Calculated properties

When a (110) slab of Al2Sc6O (Fm-3m) (terminated by 3 Sc (out of 4 Sc), with Sc2Al2O beneath and, on the other side, terminated by Sc (out of 4 Sc), with Sc2Al2O beneath) is calculated with DFT (r2SCAN), the mean surface energy is 1.59 J/m² and the mean tensile surface stress averaged over directions is 1.3 N/m.
When Bi2O2Se (bismuth oxyselenide) (I4/mmm) is calculated with r2SCAN+SOC (remark: The undoped crystal's own electrons and holes change the coefficient by 10 μV/K or more up to 10¹⁸ per cm³ at 600 K and up to 10¹⁹ at 900 K, and the second set's often at heavier doping and lower temperature too. Those values, of which some even have their sign reversed, hang on the gap, and on giving electrons and holes the same relaxation time. r2SCAN usually makes a gap too narrow. HSE06 gives these bands a gap of 0.82 eV), the undoped conductivity over relaxation time (a, 600 K) is 0.052 ×10¹⁸ per Ω m s, the undoped conductivity over relaxation time (a, 900 K) is 0.60 ×10¹⁸ per Ω m s, the undoped conductivity over relaxation time (c, 600 K) is 0.010 ×10¹⁸ per Ω m s and the undoped conductivity over relaxation time (c, 900 K) is 0.11 ×10¹⁸ per Ω m s.
When Ta3N5 (Cmcm) (at 300 K) is calculated with DFT (r2SCAN), the frequency below which heat is carried (50%) is 62 cm-1 and the frequency below which heat is carried (90%) is 183 cm-1.
We ran r2SCAN+SOC on ThCu2Rb2Se4 (C2/m) and found that its r2SCAN gap with the coupling is 1.04 eV.
We ran r2SCAN+rVV10 on AlGaZnTe4 (I-4) (at T = 600 K) and found that its lattice thermal conductivity is 2.9 W/(m K), its isotopically pure lattice thermal conductivity is 3.0 W/(m K), its lattice thermal conductivity in 100 nm grains is 1.9 W/(m K), its lattice thermal diffusivity is 2.2 mm²/s, its isochoric heat capacity is 1.35 MJ/(m³ K) and its heat capacity weighted anharmonic linewidth percent of frequency is 2.3.
We ran DD-r2SCANH on SnZnSc2O6 (R3) and found that its calculated band gap is 5.86 eV.
We ran r2SCAN+rVV10 on Cu2YTe3 (C2/m) and found that its volume is 26.8 Å³/atom.
When NaNbO3 (sodium niobate) (Pna21) is calculated with DFT (r2SCAN), the r2SCAN gap without the coupling is 2.92 eV. In the lab, NaNbO3 (Pbcm) shows a band gap of 3.78 eV (295 K, spectroscopic ellipsometry).
We ran DFT-PBEsol on AgBO2 (silver metaborate) (I-42d) and found that its static dielectric constant is 12.0.
When AlW2V2 (C2/m) is calculated with DFT (r2SCAN), the states at Fermi level with spin-orbit coupling is 0.58 per eV per atom and the cohesive energy with spin-orbit coupling is 5.71 eV/atom.
When YAlGe (Cmcm) is calculated with DFT (r2SCAN), the field gradient Vzz (Ge) is 6.31 ×10²¹ V/m², the field gradient's asymmetry (Ge) is 0.48, the quadrupole coupling size (Ge) is 29.9 MHz and the highest NQR line (Ge) is 4.89 MHz.
When Ir2RhCo (I-4m2) is calculated with DFT (r2SCAN), the field gradient Vzz (Co) is 4.94 ×10²¹ V/m², the quadrupole coupling size (Co) is 50.2 MHz, the highest NQR line (Co) is 10.7 MHz, the field gradient Vzz (Rh) is 1.49 ×10²¹ V/m² and the field gradient's asymmetry (Rh) is 0.07.
We ran PBEsol+DMFT at 600 K, paramagnetic on cubic perovskite BaMoO3 (Pm-3m) (double counting: following, bands: pbesol, kelvin: 600) and found that its paramagnet's gap by DMFT is 0.0 eV, its mass enhancement by DMFT is 1.68, its electronic heat capacity coefficient γ by DMFT, per formula unit is 9.0 mJ/(mol K²), its paramagnet's largest lasting local moment along one axis by DMFT is 0.65 μB and its largest instantaneous local moment along one axis by DMFT is 1.82 μB.
When filled skutterudite Ru4SrP12 is calculated with DFT (r2SCAN), the states at the Fermi level per eV per atom of its element (Sr 4d) is 0.11, the states at the Fermi level per eV per atom of its element (Ru 4d) is 0.39 and the states at the Fermi level per eV per atom of its element (P 3p) is 0.14.
When BaZrF6 (barium hexafluorozirconate) (P21/c) (at T = 300 K) is calculated with DFT (r2SCAN), the lattice thermal conductivity (a) is 1.2 W/(m K), the lattice thermal conductivity (b) is 0.85 W/(m K) and the lattice thermal conductivity (c) is 1.2 W/(m K).
When MgCoGe (P4/nmm) is calculated with the RPA on the bulk modulus (on r2SCAN's orbitals), the bulk modulus by the RPA is 96 GPa.